First-principles data

LaY4Al5 (P4/mmm) by DFT (r2SCAN) → reflectance (450 nm) 62 %, reflectance (550 nm) 62 %, reflectance (633 nm) 63 %, reflectance (650 nm) 63 %
Rb4AsCl3 (P21) by r²SCAN+rVV10 → net magnetic moment 0.0 μB/atom
C4H3N2O3PZn (P21/c) by r²SCAN+rVV10 → mean Bader charge (Zn) 1.39 e, mean Bader charge (C) 0.41 e, mean Bader charge (P) 3.72 e, mean Bader charge (O) -1.52 e, mean Bader charge (N) -1.30 e, mean Bader charge (H) 0.13 e
BaMgAg2V2O8 (P-3), +2.25% axial strain in the [1-100] direction by DFT (r2SCAN) → volume 14 Å³/atom
CrPd5Au2 (I4/mmm) by DFT (r2SCAN) → interband ε2 (0.5 eV) 73, interband ε2 (0.75 eV) 45, interband ε2 (1 eV) 37, interband ε2 (1.25 eV) 30, interband ε2 (1.5 eV) 21, interband ε2 (2 eV) 14
Ge in place of Si at the interface of TaSi2(10-10) on Si(001), 1.12×10¹⁴ per cm² by hybrid DFT (HSE06) (remark: an idealized interface; the same calculation in r2SCAN failed its lab check) → electron barrier 0.57 eV, hole barrier 0.58 eV
MgF2(100) [P42/mnm] with a RbAu(110) [Pm-3m] overlayer by r²SCAN+rVV10 → work of separation 0.315 J/m², shortest distance across 2.73 Å, interface dipole -1.13 eV
GeBr2 (Cmcm) by r²SCAN+rVV10 → density 3.66 g/cm³, energy above competing phases 25 meV/atom, cohesive energy 2.88 eV/atom
ZrRhPt (P63/mmc) by DFT (r2SCAN) → interband ε2 (0.5 eV) 62, interband ε2 (0.75 eV) 35, interband ε2 (1 eV) 20, interband ε2 (1.25 eV) 20, interband ε2 (1.5 eV) 18, interband ε2 (2 eV) 30
amorphous Si90H10 at 2.382 g/cm³ by r²SCAN+rVV10 (remark: a learned potential made the glass; this method failed its lab check; its conductivities tend to be low) → Allen-Feldman thermal conductivity at 300 K 0.711 W/(m K), thermal diffusivity at 300 K 0.399 mm²/s
Ba7CoV6O21Cl4 (Cmcm) by r²SCAN+U → formation energy -2.8 eV/atom
NaAc2TaS6 (R-3) by r²SCAN+rVV10 → mean electron effective mass 1.00 m_e
Y2Co3Si (P63/mmc) by DFT (r2SCAN) → magnetisation 0.43 T, spin polarisation at Fermi level -2 %
Ca2Zn6Sn3 (P-62m) by DFT (r2SCAN) → reflectance (450 nm) 63 %, reflectance (550 nm) 58 %, reflectance (633 nm) 51 %, reflectance (650 nm) 51 %
AgCrZrS4 (P2/m), T/K = 300 by DFT (r2SCAN) → cubic forces at classical thermal displacements percent of harmonic 19, four phonon percent of heat carrying phonons scattering 26, tunnelling percent of conductivity 15
Sr6CuAg (P-31c) by DFT (r2SCAN) → formation energy 0.0 eV/atom
zinc-blende GaP (F-43m), O on P's site next to Te on P's site by hybrid DFT (HSE06) (remark: the host may rearrange around O_P–Te_P(0)) → binding energy (positive if they attract) (O_P(-1) + Te_P(+1) → O_P–Te_P(0)) 1.03 eV
film of W(110) on LaGaO3(100) by r²SCAN+rVV10 with HSE06 band edges (remark: the interface didn't stay intact) → electron barrier 1.57 eV
AlInS2Se (Cc) by TASK → mean electron effective mass 0.42 m_e
K (Im-3m) by PBE+D3 → elastic constant C33 4.8 GPa, elastic constant C44 3.1 GPa, elastic constant C66 3.1 GPa; vs expt.: C44 = 1.88 GPa (single crystal)
ordered Mg0.25Cd0.75Se (P-43m), (110)-oriented surface by r²SCAN+rVV10 → surface energy 0.5 J/m2
InP, gold hopping between interstitial positions, zinc-blende, +1 charge state by RPA+ on HSE06's orbitals → migration barrier (in all three dimensions) 0.58 eV
Na2LiAlI4 (I4/mmm) by WC → hole mass (harmonic mean over directions) 0.155 m_e, shear modulus (Hill average) 9.51 GPa, Young's modulus (Hill average) 24.46 GPa, elastic constant C11 44.84 GPa, elastic constant C12 5.06 GPa
MgHgCd2S4 (I-42m), mercury monovacancy by r²SCAN+rVV10 with HSE06 band edges (remark: further charges may be stable) → unpaired electrons (charge +4) 0.00, unpaired electrons (charge +2) 0.00, unpaired electrons (charge -1) 1, unpaired electrons (charge -2) 0.00
MgZn2SSe2 (Imm2) by hybrid DFT (HSE06) → calculated smallest direct gap 2.900 eV
YCu4P2 (P42/mnm), (001)-oriented surface, film thickness 5.6 Å by HISS → density of states within about 0.2 eV of the Fermi level 0.249 states/eV per atom
Ca4ScPd5 (P4/mmm) by DFT (r2SCAN) (remark: metallic, and in good metals electrons carry most of the heat) → bulk over shear modulus 2.58, longitudinal sound speed 4.19 km/s, transverse sound speed 2.12 km/s, mean sound speed 2.37 km/s, Debye temperature 257 K, minimum lattice thermal conductivity 0.62 W/(m K)
tellurite (TeO2), neutral tellurium monovacancy, tellurium-rich environment by r²SCAN+rVV10 → formation energy 5.5 eV
SrLa2O4 (Fd-3m) by strained cells' stresses (r²SCAN) → longitudinal modulus, as AMSET was given it 138 GPa
InN (R3m) by hybrid DFT (HSE06) → calculated smallest direct gap 0.549 eV; vs expt.: InN (P63mc): band gap = 0.7 eV (300 K, direct)
KPd2Bi2 (C2/m) by r²SCAN+rVV10 → mean Bader charge (K) 0.77 e, mean Bader charge (Pd) -0.50 e, mean Bader charge (Bi) 0.12 e
wurtzite BeO (P63mc), pair made of hydrogen at an interstitial site and a fluorine atom occupying an oxygen lattice site by hybrid DFT (HSE06) → binding energy (positive if they attract) (Fermi level at the valence band's top) -0.71 eV, binding energy (positive if they attract) (Fermi level at mid-gap) 0.17 eV, binding energy (positive if they attract) (between neutral defects) 5.06 eV